ordered Mg₀.₅Hg₀.₅SiAs₂ (I4̄) by DFT-r2SCAN => mean linear CTE at 300 K 6.0 ppm/°C, mean CLTE, 300 K to 1000 K 6.7 ppm/°C, α_L (full QHA, 300 K) 6.1 ppm/°C, average Gruneisen parameter at 300 K 0.75, thermal pressure coefficient at 300 K 1.2 MPa/K, ΔV_ZP/V_static 0.45 % of volume
rock-salt yttrium antimonide (Fm3̄m) by r2SCAN+rVV10 => mean linear CTE at 300 K 9.7 ppm/°C, mean CLTE, 300 K to 1000 K 9.9 ppm/°C, α_L (full QHA, 300 K) 10.1 ppm/°C, average Gruneisen parameter at 300 K 1.39, thermal pressure coefficient at 300 K 1.9 MPa/K, ΔV_ZP/V_static 0.31 % of volume
SrGd₂O₄ (Pnma) by DFT-r2SCAN => mean linear CTE at 300 K 11.5 ppm/°C, α_L (full QHA, 300 K) 11.9 ppm/°C, average Gruneisen parameter at 300 K 1.49, thermal pressure coefficient at 300 K 3.5 MPa/K, ΔV_ZP/V_static 0.63 % of volume, 300 K volume 15.33 Å^3/atom; vs lab value: volume 15.12 Å³/atom (diffraction)
rock-salt ScS (Fm-3m) by DFT-r2SCAN => mean linear CTE at 300 K 13.1 ppm/°C, mean CLTE, 300 K to 1000 K 14.2 ppm/°C, α_L (full QHA, 300 K) 14.1 ppm/°C, electronic contribution to the CTE 0.2 ppm/°C, average Gruneisen parameter at 300 K 1.90, thermal pressure coefficient at 300 K 4.1 MPa/K
LaCoIn₅ (P4/mmm) by DFT-r2SCAN => mean linear CTE at 300 K 17.7 ppm/°C, α_L (full QHA, 300 K) 19.8 ppm/°C, electronic contribution to the CTE 0.3 ppm/°C, average Gruneisen parameter at 300 K 1.91, thermal pressure coefficient at 300 K 3.3 MPa/K, ΔV_ZP/V_static 0.43 % of volume
Sn3Ge (P-4m2) by DFT-r2SCAN => mean linear CTE at 300 K 6.7 ppm/°C, mean CLTE, 300 K to 1000 K 7.1 ppm/°C, α_L (full QHA, 300 K) 6.9 ppm/°C, electronic contribution to the CTE 0.1 ppm/°C, average Gruneisen parameter at 300 K 0.76, thermal pressure coefficient at 300 K 0.94 MPa/K